Computed values

At the r2SCAN+U level, orthorhombic Cs3CrF7 (Pbam) shows an average volume per atom of 20 Å3/atom. As measured, Cs3CrF7 (P4/mbm) has a volume of 19.99 Å³/atom (diffraction).

At the r2SCAN+rVV10 level, the hexagonal GaN(10-10)/monoclinic V2O5(001) interface shows a work of separation (WoS) of 0.51 J/m², a shortest film–substrate distance of 1.95 Å and an interfacial dipole energy of -1.56 eV.

According to PET-OMat-S (machine-learned potential), trigonal EuLaPd2Sb2 (P-3m1) has a lowest q = 0 optical phonon frequency ν_opt (minus sign if imaginary) of 13.09 cm-1.

According to DFT-r2SCAN, monoclinic Sr2Pd2Cu (C2/c) has a spectral reflectance R(λ) at 450 nm of 45 %, a spectral reflectance R(λ) at 550 nm of 44 %, a spectral reflectance R(λ) at 633 nm of 49 % and a spectral reflectance R(λ) at 650 nm of 50 %.

According to r2SCAN+rVV10, trigonal Mg2Al2S5 (P-3m1) (temp. 600 K) has a cutoff frequency for 50% of the phonon heat transport in 100 nm grains of 113 cm-1 and a cutoff frequency for 90% of the phonon heat transport in 100 nm grains of 203 cm-1.

According to r2SCAN+U, SrCo6O11 (P63/mmc) has an average volume per atom of 10 Å3/atom.

According to DFT-PBEsol, the neutral point defect Ag_{i} in tetragonal Y4AuAg3 (P4/mmm) (vs. pure elements, 32 atoms/cell) (remark: doubtful) has an energy of formation of 1.6 eV.

At the r2SCAN+rVV10 level, chalcopyrite AgAlTe2 shows a κ_lat along the a axis at 300 K from the phonon Boltzmann equation in r2SCAN of 1.53 W m-1 K-1, a κ_lat,b (300 K, BTE, r2SCAN) of 1.53 W m-1 K-1, a κph ∥ c (300 K, BTE, r2SCAN) of 1.42 W m-1 K-1, a phonon mean free path at 50% cumulative lattice thermal conductivity at 300 K (BTE, r2SCAN) of 43.8 nm, an average lattice thermal conductivity κL at 300 K without isotope scattering (Boltzmann transport equation, r2SCAN) of 1.50 W m-1 K-1 and a four-phonon (4ph) share of scattering among the phonons responsible for heat transport at 300 K from the Peierls–Boltzmann equation in r2SCAN of 26.7 %.

At the PBE+D3 level, K4Si23 clathrate shows a formation enthalpy of -0.1 eV per atom.

According to r2SCAN+rVV10, monoclinic GeTa2Te4 (P2_1/c) has an electron occupation of the 4s subshell per germanium atom of 1.5, a mean energy of the filled germanium 4s states measured from the Fermi level of -9.34 eV, an electron occupation of the 4p subshell per germanium atom of 2.7, an electron occupation of the 5d subshell per tantalum atom of 4.1, a mean energy of the filled tantalum 5d states measured from the Fermi level of -2.95 eV and an electron occupation of the 5s subshell per tellurium atom of 1.8.

At the r2SCAN+U level, cubic BiCu3Cr4O12 (Im-3) shows an electron occupation of the 6s subshell per bismuth atom of 1.8, a mean energy of the filled bismuth 6s states measured from the Fermi level of -8.74 eV, an electron occupation of the 6p subshell per bismuth atom of 1.2, a mean energy of the filled bismuth 6p states measured from the Fermi level of -4.77 eV, an electron occupation of the 3d subshell per copper atom of 9.2 and a mean energy of the filled copper 3d states measured from the Fermi level of -3.51 eV.

According to DFT-HSE06, tetragonal Rb2CdI2Cl2 (I4/mmm) has a calculated Eg^dir of 3.40 eV, a calculated band gap including spin-orbit coupling of 3.08 eV and a calculated lowest direct energy gap with spin–orbit effects of 3.08 eV.

At the HSE06 with spin–orbit coupling level, La2AgP2O (C2/m) shows a Seebeck coefficient α (undoped, direction of maximum σ, T = 300 K) of -510 uV/K, a Seebeck coefficient α (undoped, direction of maximum σ, T = 600 K) of 167 uV/K, a Seebeck coefficient α (undoped, direction of maximum σ, T = 900 K) of 128 uV/K, a S (undoped, second-best conducting axis, 300 K) of 268 uV/K, a S (undoped, second-best conducting axis, 600 K) of -228 uV/K and a S (undoped, second-best conducting axis, 900 K) of -132 uV/K.

According to DD-RSH-CAM, Na vacancy in NaPbB5O9 (P21/c) (remark: further charges may be stable) has an acceptor level (0/-) above Ev of 2.01 eV and an acceptor level (0/-) below Ec of 5.84 eV.

According to r2SCAN+rVV10, orthorhombic GaCrSe3 (Cmc2_1) has an energy above the hull (EAH) of 8 meV atom⁻¹, an E_coh per atom of 3.75 eV per atom and a D_calc of 5.33 g/cc.

At the r2SCAN+U level, monoclinic BaVO(H2PO4)(PO4)·H2O (P2_1/c) shows an electron occupation of the 5p subshell per barium atom of 6.0, a mean energy of the filled barium 5p states measured from the valence band edge of -11.61 eV, an electron occupation of the 3d subshell per vanadium atom of 3.0, a mean energy of the filled vanadium 3d states measured from the valence band edge of -3.34 eV, an electron occupation of the 1s subshell per hydrogen atom of 0.4 and a mean energy of the filled hydrogen 1s states measured from the valence band edge of -8.44 eV.

According to DFT-r2SCAN, tetragonal NdAu2Si2 (I4/mmm) has an average volume per atom of 19 Å3/atom. As measured, NdAu2Si2 (I4/mmm) has a volume of 18.63 Å³/atom (diffraction).

According to r2SCAN+D3(BJ), ZrSeS4 (P2/m) has a formation enthalpy of -0.8 eV per atom.

According to r2SCAN+rVV10, Ba2MgBiSb (Cmc21) has an average volume per atom of 39 Å3/atom.

According to DFT-r2SCAN, Ce3Tl5 (Cmcm) has a DOS(EF) of 0.70 per eV per atom.

At the PET-OMat-S (machine-learned potential) level, Ni3AgCu2Sn2 (Pm) shows an average volume per atom of 14 Å3/atom.

At the r2SCAN+rVV10 level, K3Sm2TbSe6 (C2/m) shows a hole effective mass along the b axis of 0.51 mₑ, an a-axis hole effective mass of 0.52 mₑ and a hole effective mass perpendicular to the ab plane of 2.8 mₑ.

At the r2SCAN with HSE06 band edges level, the point defect Vac_{Si} in monoclinic Ag4CdSi2S7 (Cc) (4a (0.14, 0.19, 0.72), allowed μi giving the lowest defect ΔHf) shows a formation energy at the VBM for charge state 0 of 1.32 eV, a formation energy at the VBM for charge state -2 of 3.69 eV and a formation energy at the VBM for charge state -4 of 8.28 eV.

According to r2SCAN+rVV10 with HSE06 band edges, the point defect Vac_{Se} in triclinic Rb2Sb2Se3S (P1) (1a position with (x, y, z) = (0.93, 0.46, 0.93)) (remark: further charges may be stable) has an emission bandwidth at 300 K for electron capture by a center of charge +1 of 0.45 eV.

At the DFT-r2SCAN level, rhombohedral ordered Sc0.5Ga0.5N (R-3m) (at 5 gigapascals) shows a cell length a of 3.097 Å, a c of 14.76 Å, a D_calc of 5.799 g/cc, a ⟨dNN⟩ of 2.155 Å, a shortest Sc–X distance (X in the first shell) of 2.202 Å and a maximum first-shell Sc–neighbour separation r_max of 2.202 Å.

At the DFT-PBEsol level, hexagonal TiNb (P-6m2) (superlattice with a 3 + 3 repeat) shows an electronic density of states near the Fermi level (within about 0.4 eV) of 1.386 states/eV per atom.

According to r2SCAN+U, tetragonal CuGa2O4 (I4_1/amd) has a mean Bader charge on copper atoms of 1.25 e, a mean Bader charge on gallium atoms of 1.98 e and a mean Bader charge on oxygen atoms of -1.30 e.

At the DFT-PBEsol level, FeZn12 (Im-3) (remark: without LO-TO splitting) shows a highest optical phonon frequency at Γ of 236 cm-1.

At the PET-OMat-S (machine-learned potential) level, cubic Sc4Pd3PtBi4 (P-43m) shows a polycrystalline longitudinal elastic wave velocity vl of 3.882 km s⁻¹, a transverse wave speed cT in a polycrystalline solid of 2.083 km s⁻¹ and a ΘD (elastic) of 243.1 K.

According to DFT-r2SCAN, the neutral point defect Vac_{W} in orthorhombic Nb3WIr4 (Pmmm) (W-rich) has an energy of formation of 2.0 eV.

At the DFT-HSE06 level, orthorhombic CuNiSbS3 (P2_12_12_1) shows a calculated bandgap energy of 1.4 eV.

At the HSE06 with spin–orbit coupling level, n-type carriers in orthorhombic HgZn2S3 (Fdd2) shows a S (300 K, doping 1e+18 cm⁻³) of -271 uV/K, a S (300 K, doping 1e+19 cm⁻³) of -105 uV/K and a S (300 K, doping 1e+20 cm⁻³) of -28 uV/K.